Computed values

CdSbO2Cl (space group C2/m) was studied in r2SCAN+D3(BJ)-ATM (remark: doubtful), where its directionally averaged hole effective mass (harmonic mean) equals 1.723 m_e. Within r²SCAN, tetragonal Sr<sub>2</sub>TeSe<sub>2</sub> (space group I4/mmm, tetragonal) (at p = 4 GPa) is found to have a directionally averaged hole effective mass (harmonic mean) of 0.506 m_e. orthorhombic MgSr<sub>2</sub>SbAs (space group Cmc2<sub>1</sub>, orthorhombic) was studied in r2SCAN+rVV10, where its directionally averaged hole effective mass (harmonic mean) equals 0.450 m_e. Within PBEsol, scheelite-type VYO<sub>4</sub> (biaxially strained by +1.2% in the (100) plane) is found to have a directionally averaged hole effective mass (harmonic mean) of 2.063 m_e, an E<sub>strained</sub> − E<sub>unstrained</sub> of 1.993 meV atom⁻¹ and an average in-plane stress (tensile positive) of 2.481 GPa. Within r²SCAN, ScGa5B2N8 (space group P3m1) is found to have a directionally averaged hole effective mass (harmonic mean) of 0.705 m_e. baddeleyite (ZrO<sub>2</sub>) (+3% shear, axes [010] and [100]) was studied in PBEsol (remark: doubtful), where its directionally averaged hole effective mass (harmonic mean) equals 2.781 m_e. orthorhombic In<sub>2</sub>S<sub>2</sub>Se (space group Imm2, orthorhombic) was studied in mTASK, where its directionally averaged hole effective mass (harmonic mean) equals 1.123 m_e. Within r²SCAN, monoclinic Mg<sub>2</sub>SiGeO<sub>6</sub> (space group C2/m, monoclinic) (m/n superlattice, m = 1, n = 1) is found to have a directionally averaged hole effective mass (harmonic mean) of 1.211 m_e. LuBiO4 (space group C2/c) was studied in r²SCAN (remark: doubtful: two programs disagree under PBEsol), where its directionally averaged hole effective mass (harmonic mean) equals 2.968 m_e. monoclinic CoCs<sub>2</sub>SeSF (space group Cm, monoclinic) (+2% [11-20] uniaxial strain) was studied in HSE06 (remark: doubtful), where its directionally averaged hole effective mass (harmonic mean) equals 1.160 m_e. Within PBEsol, AgGeP (space group R3m) is found to have a directionally averaged hole effective mass (harmonic mean) of 0.266 m_e, a G<sub>H</sub> of 26.74 GPa, an E<sub>VRH</sub> of 70.63 GPa, an elastic constant C<sub>11</sub> of 107.7 GPa and an elastic constant C<sub>12</sub> of 24.04 GPa. tetragonal SnMg<sub>2</sub>Se<sub>4</sub> (space group I-42m, tetragonal) was studied in WC, where its directionally averaged hole effective mass (harmonic mean) equals 0.531 m_e. rhombohedral CrGaInScO<sub>6</sub> (space group R3, rhombohedral) was studied in r²SCAN, where its directionally averaged hole effective mass (harmonic mean) equals 4.249 m_e, its G<sub>H</sub> equals 89.27 GPa, its E<sub>VRH</sub> equals 233.9 GPa, its elastic constant C<sub>11</sub> equals 342.5 GPa, its elastic constant C<sub>12</sub> equals 169.2 GPa and its elastic constant C<sub>13</sub> equals 134.3 GPa. cubic BiRb<sub>6</sub>AsS<sub>8</sub> (space group P-43m, cubic) was studied in revTPSS (remark: doubtful), where its directionally averaged hole effective mass (harmonic mean) equals 2.912 m_e. Within PBEsol+SOC, tetragonal MgBaO<sub>2</sub> (space group P4/nmm, tetragonal) (remark: doubtful) is found to have a directionally averaged hole effective mass (harmonic mean) of 1.426 m_e. orthorhombic InScY<sub>2</sub>N<sub>4</sub> (space group Cmmm, orthorhombic) was studied in LMBJ, where its directionally averaged hole effective mass (harmonic mean) equals 0.494 m_e. Within MGGAC, Ca2HfO4 (space group I4/mmm) is found to have a directionally averaged hole effective mass (harmonic mean) of 1.442 m_e. wurtzite ZnS (+1.2% shear, axes [1-100] and [11-20]) was studied in TASK, where its directionally averaged hole effective mass (harmonic mean) equals 0.504 m_e. In experiments on unstrained ZnS (P63mc), the hole mass is 0.49 m_e (in the basal plane, top). Within r2SCAN+D3(BJ), orthorhombic AuS<sub>2</sub>Cl (space group C222<sub>1</sub>, orthorhombic) (+1% [100] uniaxial strain) (remark: doubtful: two programs disagree under rev-vdW-DF2) is found to have a directionally averaged hole effective mass (harmonic mean) of 0.815 m_e. Within PBEsol, tetragonal VCu<sub>2</sub>KO<sub>4</sub> (space group I-42m, tetragonal) is found to have a directionally averaged hole effective mass (harmonic mean) of 0.946 m_e. Within r2SCAN+D3(BJ), trigonal Sn<sub>3</sub>TiSSe<sub>7</sub> (space group P3m1, trigonal) is found to have a directionally averaged hole effective mass (harmonic mean) of 0.189 m_e. monoclinic MoW<sub>3</sub>S<sub>4</sub>O<sub>4</sub> (space group Pm, monoclinic) was studied in HLE17, where its directionally averaged hole effective mass (harmonic mean) equals 0.691 m_e. monoclinic C<sub>4</sub>H<sub>10</sub>Se (space group P2<sub>1</sub>, monoclinic) was studied in r2SCAN+D3(BJ), where its directionally averaged hole effective mass (harmonic mean) equals 4.051 m_e. Within GLLB-SC, trigonal ordered Mg<sub>0.5</sub>Hg<sub>0.5</sub>Te (space group P3m1, trigonal) is found to have a directionally averaged hole effective mass (harmonic mean) of 0.181 m_e. Within LDA, rhombohedral ZrGaCN (space group R3m, rhombohedral) (remark: doubtful) is found to have a directionally averaged hole effective mass (harmonic mean) of 0.317 m_e. monoclinic SbCl<sub>5</sub> (space group P2<sub>1</sub>/c, monoclinic) was studied in r2SCAN+D4, where its directionally averaged hole effective mass (harmonic mean) equals 2.360 m_e. C10H4Cl5NO2S (space group P-1) was studied in HSE06+D3(BJ) (remark: doubtful), where its directionally averaged hole effective mass (harmonic mean) equals 3.358 m_e. trigonal AlNaTe<sub>2</sub> (space group P-3m1, trigonal) was studied in PBEsol, where its directionally averaged hole effective mass (harmonic mean) equals 0.362 m_e. Within AM05, tetragonal Ga<sub>2</sub>AgKS<sub>4</sub> (space group I-42m, tetragonal) (remark: doubtful) is found to have a directionally averaged hole effective mass (harmonic mean) of 1.565 m_e. rhombohedral InSbS<sub>2</sub> (space group R3m, rhombohedral) (biaxially strained by -0.75% in the (0001) plane) was studied in rVV10, where its directionally averaged hole effective mass (harmonic mean) equals 0.307 m_e, its E<sub>strained</sub> − E<sub>unstrained</sub> equals 0.682 meV atom⁻¹ and its average in-plane stress (tensile positive) equals -0.540 GPa. Within LDA, AgH4WNTe4 (space group I-4) is found to have a directionally averaged hole effective mass (harmonic mean) of 0.528 m_e. Within SCAN, monoclinic TlAuCl<sub>4</sub> (space group C2/m, monoclinic) (remark: doubtful) is found to have a directionally averaged hole effective mass (harmonic mean) of 1.637 m_e.